Calculated properties

formula	symmetry	functional	remark	result	experiment
Ca2MgCu4Ge3	P-4m2	r²SCAN	-	interband part of Im ε(ω) at a photon energy of 3 eV 9.8; interband part of Im ε(ω) at a photon energy of 5 eV 6.2	-
Rb2HfBr4I2	C2/m, No. 12	DFT-LDA	-	calculated minimum vertical band gap 2.683 eV	-
zinc gallium selenide (ZnGa2Se4)	P-42m, No. 111	r²SCAN	without LO-TO splitting	maximum zone-center phonon frequency (no LO-TO splitting) 271 cm^-1	ZnGa2Se4 (alloy, I-42m): highest zone-centre phonon = 265.3 cm⁻¹ (Raman)
glassy Al0.56Si0.3P0.14O1.79	-	r2SCAN+rVV10	a learned potential made the glass; the cells have voids; this method failed its lab check; its conductivities tend to be low	κAF(300 K) 0.972 W m-1 K-1; thermal diffusivity κ/(ρc) at 300 K 0.488 mm²/s	-
lanthanum nickel arsenide LaNiAs	I41md, No. 109	r²SCAN	-	size of the Ni NMR quadrupolar coupling CQ 34.9 MHz; max. NQR freq. (Ni) 17.5 MHz; electric field gradient Vzz at As -4.14 ×10²¹ V/m²; quadrupole asymmetry parameter for arsenic 0.13; size of the As NMR quadrupolar coupling CQ 31.1 MHz; max. NQR freq. (As) 15.6 MHz	-
Ni3(O2)4	R-3, No. 148	r²SCAN	-	magnetization 0.13 T; spin polarization of the density of states at the Fermi level 38 %	-
V-Fe-Co-Rh compound VFeCoRh	Pmmm, No. 47	PBEsol+SOC	-	mean density of states in a window of roughly ±0.2 eV centred on EF 0.878 states/eV per atom; largest single-site spin moment (m_max) 1.575 Bohr magnetons; maximum on-site orbital magnetic moment (absolute value) 0.054 Bohr magnetons	-
ordered Mg0.5Cd0.5O	Cm, No. 8	r²SCAN	-	44 component of the elastic stiffness tensor in Voigt notation 41.8 GPa; 55 component of the elastic stiffness tensor in Voigt notation 36.5 GPa; 66 component of the elastic stiffness tensor in Voigt notation 21.4 GPa; 15 component of the elastic stiffness tensor in Voigt notation 3.8 GPa; 25 component of the elastic stiffness tensor in Voigt notation 13.3 GPa; 35 component of the elastic stiffness tensor in Voigt notation -23.6 GPa	-